1. triclinic Cd$_3$Sb$_2$ [P$\bar{1}$]: r²SCAN+rVV10 net magnetic moment 0.00 μB per atom
2. triclinic V$_7$O$_{15}$ [P1]: DFT-HSE06 net magnetic moment 0.14 μB per atom
3. rhombohedral TiFeH$_4$ [R$\bar{3}$m]: DFT-r2SCAN net magnetic moment 0.00 μB per atom
4. CsVMnAs2 [Cccm]: r²SCAN+rVV10 net magnetic moment 0.00 μB per atom
5. rhombohedral Bi$_2$GeSe$_4$ [R3m]: r²SCAN+rVV10 net magnetic moment 0.00 μB per atom
6. SrCa2UN4 [Fmm2]: DFT-r2SCAN net magnetic moment 0.00 μB per atom
7. CrCl3 [R-3]: DFT-PBE net magnetic moment 0.75 μB per atom [measured: CrCl3 (rhombohedral low-temperature phase, R-3): saturation moment per atom = 0.75 μB (in a saturating field, 2 K, magnetization)]
8. orthorhombic Y$_6$OsCdZn [Immm]: DFT-r2SCAN net magnetic moment 0.06 μB per atom